Calculated properties

When tetragonal MnKF3 (space group I4/mcm, no. 140) is calculated with r2SCAN+U, the antiferromagnetic transition temperature is 81 K, the mean-field ordering temperature is 113 K, the Curie–Weiss θ is -122 K, the width of the magnon spectrum is 12 meV and the maximum magnon velocity is 4.4 km s⁻¹. In experiments on it, the Néel temperature is 86.6 K (by photopyroelectric calorimetry, on a single crystal). In experiments on MnKF3 (Pm-3m), the Curie-Weiss temperature is -158 K (single crystal, Curie-Weiss fit above 200 K, magnetic susceptibility).